Calculated properties

| crystal | space group | method | result | measured |
|---|---|---|---|---|
| Ga9ZnY2 | P4/mmm, no. 123 | r2SCAN meta-GGA | shear modulus of elasticity 32.6 GPa; Young's modulus E 84.5 GPa; Poisson coefficient 0.30; volumetric mass density 6.51 g/cc; modulus of hydrostatic compression 69.2 GPa; universal elastic anisotropy (A_U) 0.61 | - |
| Ba7Cu4PdIr4O24 | Cmm2 | r2SCAN+U | shear modulus of elasticity 48 GPa; Young's modulus E 125 GPa | - |
| Au2Fe3 | I4/mmm, no. 139 | r2SCAN meta-GGA | shear modulus of elasticity 42.9 GPa; Young's modulus E 118 GPa; Poisson coefficient 0.38; volumetric mass density 13.1 g/cc; modulus of hydrostatic compression 160 GPa; universal elastic anisotropy (A_U) 1.5 | - |
| Y2RuGa8 | P4/mmm | r2SCAN meta-GGA | shear modulus of elasticity 53.7 GPa; Young's modulus E 133 GPa; Poisson coefficient 0.24; volumetric mass density 6.86 g/cc; modulus of hydrostatic compression 86.1 GPa; universal elastic anisotropy (A_U) 0.12 | - |
| Sc4ZrO | C2/c | r2SCAN meta-GGA | shear modulus of elasticity 48 GPa; Young's modulus E 120 GPa | - |
| HgP2 | R3m | r2SCAN+rVV10 | shear modulus of elasticity 17.7 GPa; Young's modulus E 45.3 GPa; Poisson coefficient 0.28; volumetric mass density 6.40 g/cc; modulus of hydrostatic compression 27.9 GPa; universal elastic anisotropy (A_U) 12 | - |
| Zn3V | P4/mmm, no. 123 | r2SCAN meta-GGA | shear modulus of elasticity 70.0 GPa; Young's modulus E 172 GPa; Poisson coefficient 0.23; volumetric mass density 7.38 g/cc; modulus of hydrostatic compression 103 GPa; universal elastic anisotropy (A_U) 0.82 | - |
| AlAuSc | P-62c, no. 190 | r2SCAN meta-GGA | shear modulus of elasticity 44.9 GPa; Young's modulus E 119 GPa; Poisson coefficient 0.33; volumetric mass density 8.09 g/cc; modulus of hydrostatic compression 113 GPa; universal elastic anisotropy (A_U) 5.3 | - |
| calcite-type iron borate | R-3c, no. 167 | r2SCAN+rVV10 | shear modulus of elasticity 104 GPa; Young's modulus E 266 GPa | shear modulus = 115.1 GPa (trigonal, 298 K, Hill average of single-crystal stiffnesses, Brillouin scattering) |
| Hf3CoRh2Bi3 | Imm2 | r2SCAN meta-GGA | shear modulus of elasticity 61 GPa; Young's modulus E 159 GPa | - |
| Al3Ni4V | P4/mmm, no. 123 | r2SCAN meta-GGA | shear modulus of elasticity 78.0 GPa; Young's modulus E 205 GPa; Poisson coefficient 0.31; volumetric mass density 6.41 g/cc; modulus of hydrostatic compression 181 GPa; universal elastic anisotropy (A_U) 1.9 | - |
| K8Cr4UO24N2 | P-1, no. 2 | r2SCAN meta-GGA | shear modulus of elasticity 13.0 GPa; Young's modulus E 33.5 GPa; Poisson coefficient 0.29; volumetric mass density 3.12 g/cc; modulus of hydrostatic compression 23.8 GPa; universal elastic anisotropy (A_U) 1.3 | - |
| Al5Ni6Ti | Immm, no. 71 | r2SCAN meta-GGA | shear modulus of elasticity 80.0 GPa; Young's modulus E 208 GPa; Poisson coefficient 0.30; volumetric mass density 6.16 g/cc; modulus of hydrostatic compression 176 GPa; universal elastic anisotropy (A_U) 1.4 | - |
| Sc5Pd4Pt | P4/mmm | r2SCAN meta-GGA | shear modulus of elasticity 42.0 GPa; Young's modulus E 113 GPa; Poisson coefficient 0.35; volumetric mass density 7.87 g/cc; modulus of hydrostatic compression 127 GPa; universal elastic anisotropy (A_U) 0.07 | - |
| Pt4Rh2Ni3 | C2/m, no. 12 | r2SCAN meta-GGA | shear modulus of elasticity 98.1 GPa; Young's modulus E 258 GPa; Poisson coefficient 0.32; volumetric mass density 15.7 g/cc; modulus of hydrostatic compression 237 GPa; universal elastic anisotropy (A_U) 0.56 | - |
| SnGaZnSb3 | Imm2, no. 44 | r2SCAN+rVV10 | shear modulus of elasticity 28 GPa; Young's modulus E 72 GPa | - |
| Al3CoSc3Si2 | P-62m, no. 189 | r2SCAN meta-GGA | shear modulus of elasticity 92.0 GPa; Young's modulus E 218 GPa; Poisson coefficient 0.18; volumetric mass density 3.72 g/cc; modulus of hydrostatic compression 115 GPa; universal elastic anisotropy (A_U) 0.17 | - |
| YZr3N4 | Pm-3m | r2SCAN meta-GGA | shear modulus of elasticity 161 GPa; Young's modulus E 395 GPa | - |
| ZrCoGe | Pnma | r2SCAN meta-GGA | shear modulus of elasticity 83.1 GPa; Young's modulus E 210 GPa; Poisson coefficient 0.26; volumetric mass density 7.90 g/cc; modulus of hydrostatic compression 148 GPa; universal elastic anisotropy (A_U) 0.25 | - |
| Fe2P (diiron phosphide) | P-62m, no. 189 | r2SCAN meta-GGA | shear modulus of elasticity 117 GPa; Young's modulus E 299 GPa; Poisson coefficient 0.28; volumetric mass density 7.21 g/cc; modulus of hydrostatic compression 226 GPa; universal elastic anisotropy (A_U) 0.04 | density = 6.8 g/cm³ (hexagonal, 298 K), bulk modulus = 165 GPa (powder) |
| BiGa2Sb | P-4m2, no. 115 | r2SCAN+rVV10 | shear modulus of elasticity 29.7 GPa; Young's modulus E 74.4 GPa; Poisson coefficient 0.25; volumetric mass density 6.52 g/cc; modulus of hydrostatic compression 50.0 GPa; universal elastic anisotropy (A_U) 0.47 | - |
| Y4TeSeS2 | P2/m | r2SCAN meta-GGA | shear modulus of elasticity 42.4 GPa; Young's modulus E 109 GPa; Poisson coefficient 0.28; volumetric mass density 5.45 g/cc; modulus of hydrostatic compression 82.5 GPa; universal elastic anisotropy (A_U) 1.9 | - |
| Al3PtSc3Ge2 | P-62m, no. 189 | r2SCAN meta-GGA | shear modulus of elasticity 73.4 GPa; Young's modulus E 181 GPa; Poisson coefficient 0.23; volumetric mass density 5.87 g/cc; modulus of hydrostatic compression 113 GPa; universal elastic anisotropy (A_U) 0.26 | - |
| AsS (arsenic monosulfide) | P212121, no. 19 | r2SCAN+rVV10 | shear modulus of elasticity 5.2 GPa; Young's modulus E 13.1 GPa; Poisson coefficient 0.26; volumetric mass density 3.21 g/cc; modulus of hydrostatic compression 8.8 GPa; universal elastic anisotropy (A_U) 0.40 | AsS (α, monoclinic, P21/c): density = 3.506 g/cm³; AsS (P21/c): bulk modulus = 8.1 GPa (energy-dispersive X-ray diffraction) |